First-principles data

Sr2Sn3Bi3 (P-62m); r²SCAN+rVV10; average partial charge on strontium by Bader partitioning 1.34 e; average partial charge on tin by Bader partitioning 0.00 e; average partial charge on bismuth by Bader partitioning -0.89 e
La3GaOS5 (Pnma); r2SCAN; modulus of rigidity 41 GPa; Young's modulus of elasticity 105 GPa
Rh2SnS3 (P-3m1); HSE06; calculated energy gap including spin-orbit interaction 0.00 eV
BaV(PO4)2 (P-1); r²SCAN+U; electron occupation of the 2p subshell per oxygen atom 5.0; mean energy of the filled oxygen 2p states measured from the valence band edge -3.70 eV
HgCdSe2 (Pmn21), Va_Hg^× defect, Hg-rich; r²SCAN+rVV10; E_f (unrelaxed) 2.69 eV; total moment difference (final − initial) 0.0 Bohr magnetons
Sr3Al2MoO9 (P-3m1), absolute temperature 600 K; r2SCAN; frequency ω at which the normalized cumulative κL reaches 50% 101 1/cm; frequency ω at which the normalized cumulative κL reaches 90% 375 1/cm
BaAl2SnO6 (P4/mmm), at 12 GPa; r2SCAN; V/N 10.1 Å³/atom
Rb2NaAlP2 (Ibam); r²SCAN+rVV10; NN Al–P separation 2.44 Å; NN Na–P separation 2.87 Å; NN Rb–P separation 3.39 Å
alpha-FeSO4 (Cmcm); HSE06; clamped-ion dielectric permittivity ε(∞) 2.84; refr. index 1.69; birefringence 0.016; below-gap reflectance 0.065; optical polarizability 6.34 Å³ per formula unit
Ba2SrTeO6 (R-3); r2SCAN; average partial charge on barium by Bader partitioning 1.60 e; average partial charge on strontium by Bader partitioning 1.60 e; average partial charge on tellurium by Bader partitioning 3.41 e; average partial charge on oxygen by Bader partitioning -1.37 e
Ni4N (Pm-3m); r²SCAN with spin–orbit coupling; spin magnetisation 0.18 T
Cs2KFe(CN)6 (P21/c); r2SCAN; modulus of rigidity 5.4 GPa; Young's modulus of elasticity 14.6 GPa; transverse contraction ratio 0.36; ρ 2.47 g/cm^3; inverse volume compressibility 16.6 GPa; elastic anisotropy (universal index) 0.91
Ba2Pd3Ge5 (Ibam); r2SCAN; principal component of the electric field gradient at the barium site 2.54 ×10²¹ V/m²; ηQ(Ba) 0.75; Ba quadrupolar coupling magnitude 14.5 MHz; highest zero-field quadrupole resonance frequency of the Ba nuclei 7.90 MHz
VCo3(0001) surface (R-3m), 13.9 Å thick film; PBEsol (remark: doubtful); work function φ 5.15 eV
C14H4S12 (P-1), under 2 GPa; CHGNet 0.3.0+D3(BJ) (machine-learned potential); V/N 13.4 Å³/atom; vs experiment: C14H4S12 (P-1) at ambient pressure: volume = 15.67 Å³/atom (292 K, diffraction)
InBr (Cmcm); r²SCAN+rVV10; hole effective mass along [001] 0.16 mₑ; hole mass along the a-axis 0.35 mₑ; effective hole mass parallel to b 1.0 mₑ
Y2Co2Ga3 (C2/m); r2SCAN; C11 117 GPa; C12 71.0 GPa; C13 53.8 GPa; C22 152 GPa; C23 74.6 GPa; C33 158 GPa
Lu2Ta2O7 (Fd-3m); r²SCAN with spin–orbit coupling (remark: The undoped crystal's own electrons and holes change the coefficient by 10 μV/K or more up to 10²⁰ per cm³ at 300 K, up to 10²¹ at 600 K and up to 10²¹ at 900 K, and the second set's often at heavier doping and lower temperature too. Those values hang on the overlap, and on giving electrons and holes the same relaxation time. r2SCAN can close a real gap. HSE06 gives these bands no gap); intrinsic carrier concentration at 300 K 2e+20 cm^-3; intrinsic carrier concentration at 600 K 3.4e+20 cm^-3; intrinsic carrier concentration at 900 K 5.2e+20 cm^-3
Mg2InGa2 (P4/mbm); r2SCAN; electron occupation of the 5s subshell per indium atom 1.4; mean energy of the filled indium 5s states measured from the Fermi level -4.97 eV; electron occupation of the 5p subshell per indium atom 2.2; mean energy of the filled indium 5p states measured from the Fermi level -3.34 eV; electron occupation of the 4s subshell per gallium atom 1.4; mean energy of the filled gallium 4s states measured from the Fermi level -6.14 eV
SrTaF7 (P21/m); r2SCAN; Tr(ε∞)/3 2.40; ⟨ε_static⟩ 8.0; average polar phonon energy 43 meV; average phonon energy 36 meV
LiGaSeS (I212121), biaxially strained by +1.5% in the (001) plane, cell otherwise fixed; CHGNet 0.3.0 (machine-learned potential); lowest zone-centre optic mode frequency (negative when imaginary) 50.70 1/cm
Ba4Bi3FeO12 (Im-3m); r²SCAN+U; ħω_p 2.35 eV; rms electron group velocity at EF 5.46 ×10⁵ m/s; ρλ 51.8 ×10⁻¹⁶ Ω m²; transport spin polarization 13 %
wurtz-kesterite Li2ZnSnS4; r2SCAN; Fröhlich polaron coupling constant αe of conduction-band electrons 0.95; large electron polaron binding energy 41.8 meV; large-polaron mass m_pol (electrons) 0.518 mₑ; Fröhlich polaron coupling constant αh of valence-band holes 1.57; large hole polaron binding energy 70.3 meV; optical dielectric constant entering the Fröhlich polaron model 4.64
RbZn(HSeO3)2Cl (P2/c); r2SCAN; electron density-of-states effective mass 1.4 mₑ; conduction band effective density of states Nc at 300 K 4.1e+19 cm^-3; energy separation to the next conduction band 0.12 eV; effective mass of holes 6.3 mₑ; density-of-states mass md* for holes 5.8 mₑ; VB effective density of states at 300 K 3.5e+20 cm^-3
Sr2Pd2Ag (C2/c); HSE06; calculated electronic band gap 0.00 eV
Sc4Sb2AsP (P2/m); r2SCAN; C46 16.5 GPa
In3BP3As (Amm2); PET-MAD-S 1.6 (machine-learned potential); lowest zone-centre optic mode frequency (negative when imaginary) 53.09 1/cm; κl,avg (300 K) 11.41 W m⁻¹ K⁻¹; average lattice thermal conductivity of the isotopically pure crystal at 300 K 11.44 W m⁻¹ K⁻¹
ZrIr2Pt(111) surface (P4/mmm); r2SCAN; surface energy γ 2.49 J m-2
BaMg2Zr2O7 (I4/mmm); r2SCAN; Pugh ratio (K/G) 1.67; longitudinal acoustic velocity 7.40 km/s; shear wave velocity 4.27 km/s; Debye sound velocity vD 4.74 km/s; θD 602 K; theoretical minimum κL 1.6 W m⁻¹ K⁻¹
LuZnBe(PO4)F4 (I-4m2); a hybrid's calculation of manganese's light (HSE06 ΔSCF on r²SCAN+U's structure, scaled to measurement); Eem(Mn²⁺) 2.61 eV
Co3Cu4(010) surface (Imm2), 8.9 Å thick film; MEAM (force field); surface energy γ 1.61 J m-2
Cu2HfGa (Fm-3m); r2SCAN; ħω_p 5.97 eV; rms electron group velocity at EF 8.61 ×10⁵ m/s; ρλ 11.9 ×10⁻¹⁶ Ω m²